DFT results

We ran DFT (r2SCAN) on Y3Cu2Ga in Cmcm (remark: the magnetic order is undecided) and found that its maximum magnetic moment on an individual atom is 0.08 μ_B, its magnetization is 0.05 T and its absolute value of the spin polarization at E_F is 2 %.

When a neutral oxygen interstitial defect in In2Ga2AlN5 in Cm (30-atom supercell) is calculated with hybrid DFT (HSE06), the calculated largest energy gap near the Fermi level is 2.073 eV and the calculated E_gap (HOMO-LUMO) is 2.073 eV.

We ran r²SCAN + spin-orbit coupling on MgCr2F12 in P-1 and found that its net spin magnetization is 0.13 T.

We ran DFT (r2SCAN) on TiAu5 in P-62m and found that its room-temperature resistivity is 28.6 μΩ cm.

When MnV5(PO4)6 in P1 is calculated with r²SCAN+U, the EFG V_zz (Mn) is 3.92 ×10²¹ V/m², the Mn-site field-gradient asymmetry parameter is 0.07, the abs(C_Q) for Mn is 31.2 MHz and the highest zero-field quadrupole resonance frequency of the Mn nuclei is 9.36 MHz.

When a copper-on-chromium substitution in Z-phase NbCrN (1-in-8 replacement) is calculated with MACE-MPA-0 (machine-learned potential), the substitution energy E_sub is 1.12 eV.

When BaCuScSe3 in Cmcm is calculated with DFT (r2SCAN), the mean longitudinal optical phonon energy is 27 meV.

We ran HSE06+D3(BJ) on Bi3SbS3Te3 in Pm (-1.6% uniaxial strain parallel to [010]) and found that its calculated E_g is 0.86 eV.

When MgTi3Fe8 in R3m is calculated with EAM (force field), the Hill shear modulus is 79.83 GPa, the modulus of elasticity (Hill average) is 207.7 GPa, the elastic modulus C11 is 285.5 GPa, the elastic modulus C12 is 122.3 GPa, the elastic modulus C13 is 115.8 GPa and the elastic modulus C33 is 288.0 GPa.

We ran DFT (r2SCAN) on TiNb3 in Fm-3m and found that its formation enthalpy is 0.04 eV per atom.

When CsInSb in C2/m is calculated with r²SCAN+rVV10, the number of electrons in occupied 5p states per Cs atom is 5.9, the cesium 5p band centre (filled states only, valence band top at zero) is -9.93 eV, the number of electrons in occupied 5s states per In atom is 1.2, the indium 5s band centre (filled states only, valence band top at zero) is -5.61 eV, the number of electrons in occupied 5p states per In atom is 1.9 and the number of electrons in occupied 5s states per Sb atom is 1.6.

We ran DFT (r2SCAN) on BaAg2Sn2 in I4/mmm and found that its number of electrons in occupied 5p states per Sn atom is 3.0 and its mean energy of the filled tin 5p states measured from the Fermi level is -2.49 eV.

We ran r²SCAN+rVV10 on NbWS5 in P-1 and found that its calculated minimum direct band gap is 0.98 eV.

When N migration by the interstitial mechanism in ZrO2 in P21/c (monoclinic, charge +3) is calculated with hybrid DFT (HSE06), the ΔE_m for migration in the (1 0 0) plane is 1.51 eV.

When hole carriers in NaSCN·2H2O in C2/c is calculated with r²SCAN + spin-orbit coupling, the Seebeck coefficient (1e+18 cm⁻³ doping, 900 K) is 772 μV K⁻¹, the Seebeck coefficient (1e+19 cm⁻³ doping, 900 K) is 573 μV K⁻¹, the Seebeck coefficient (1e+20 cm⁻³ doping, 900 K) is 375 μV K⁻¹ and the Seebeck coefficient (1e+21 cm⁻³ doping, 900 K) is 179 μV K⁻¹.

When Bi2ZnVO6 in Cm is calculated with r²SCAN+U, the formation enthalpy is -1.79 eV per atom.

When MgZn2Se3 in Cc is calculated with DFT (r2SCAN), the n_b is 2.354, the refractive index with the optical electric field at polar angle 73° from the z-axis and azimuthal angle 0° from the x-axis is 2.355 and the refractive index with the optical electric field at polar angle 17° from the z-axis and azimuthal angle 180° from the x-axis is 2.365.

We ran DFT (LDA) on BaAlTe2F in P4/mmm and found that its mean atomic volume is 24.8 Å³ per atom.

We ran r²SCAN shifted to the HSE06 gap on Cs2PdF5 in P4/mmm and found that its refractive index for 589 nm light polarised normal to the c axis is 1.58 and its refractive index along the c axis at 589 nm is 2.56.

When a magnesium-on-copper substitution in Cu6Zn3Sn3Se4S8 in Cm (4b site (0.34, 0.24, 0.67), under growth conditions most favorable to the defect) is calculated with r²SCAN with HSE06 band edges, the defect formation energy E^f for a mid-gap Fermi level is 0.55 eV.

When a sulfur-on-oxygen substitution in monoclinic hafnium oxide (Wyck. 4e, frac. coords [0.43, 0.17, 0.66]) is calculated with DD-RSH-CAM (remark: further charges may be stable), the charge-state transition level (+2/+4) referenced to the VBM is 2.26 eV, the charge-state transition level (+2/+4) under the CBM is 4.60 eV, the charge-state transition level (0/+2) referenced to the VBM is 2.79 eV, the charge-state transition level (0/+2) under the CBM is 4.08 eV, the charge-state transition level (-2/0) referenced to the VBM is 6.26 eV and the charge-state transition level (-2/0) under the CBM is 0.60 eV.

We ran SevenNet-0 (machine-learned potential) on CdNiC2O6 in R-3 (+1% biaxial strain in the (0001) plane) and found that its mean atomic volume is 10.6 Å³ per atom.

We ran r²SCAN + spin-orbit coupling on Cu4TiS4 in I-42m and found that its thermoelectric power of the undoped crystal parallel to the a axis at 900 K is -40 μV K⁻¹ and its c-axis Seebeck coefficient α_c (undoped, T = 900 K) is -470 μV K⁻¹.

When Fm-3m Al(111) on P4/nmm CuMnAs(100), fit 2 is calculated with r²SCAN+rVV10, the W_sep is 1.86 J m⁻², the shortest distance across the interface is 2.52 angstrom and the CPD is -0.237 eV.

We ran hybrid DFT (HSE06) on Ca2TaMoO6 in P2_1/c and found that its formation enthalpy is -2.80 eV per atom.

We ran DFT (r2SCAN) on CePtCd in P-62m and found that its local magnetic moment on Ce is 1.00 μ_B.

When NbSi2 (P6222) is measured, the shear modulus is 153.2 GPa (single crystal, resonant ultrasound spectroscopy) and the Young's modulus is 362.8 GPa (single crystal, resonant ultrasound spectroscopy). We ran DFT (r2SCAN) on C40 niobium disilicide and found that its G is 152 GPa and its elastic modulus (E) is 357 GPa.

When AgIn2AsTe2 in I-4m2 is calculated with HSE06 + spin-orbit coupling, the thermoelectric power of the undoped crystal parallel to the a axis at 300 K is -413 μV K⁻¹, the thermoelectric power of the undoped crystal parallel to the a axis at 600 K is -229 μV K⁻¹, the thermoelectric power of the undoped crystal parallel to the a axis at 900 K is -151 μV K⁻¹, the c-axis Seebeck coefficient α_c (undoped, T = 600 K) is -257 μV K⁻¹ and the c-axis Seebeck coefficient α_c (undoped, T = 900 K) is -186 μV K⁻¹.

When Ti3Ta5C4 in R3m is calculated with DFT (r2SCAN), the formation enthalpy is -0.70 eV per atom.

We ran HSE06 + spin-orbit coupling on hole carriers in Li5ReN4 in Pmmn and found that its highest power factor normalised by the relaxation time at 300 K is 20 ×10¹⁰ W/(m K² s), its highest power factor normalised by the relaxation time at 600 K is 35 ×10¹⁰ W/(m K² s) and its highest power factor normalised by the relaxation time at 900 K is 40 ×10¹⁰ W/(m K² s).

We ran r²SCAN+rVV10 on Ba2Cu in C2/m and found that its E_hull is 21 meV atom⁻¹, its cohesive energy (E_coh) is 2.85 eV per atom and its theoretical density is 4.30 g/cm^3.

We ran optB88-vdW on Cd2ZnSeTe2 in C222 and found that its mean atomic volume is 28.3 Å³ per atom.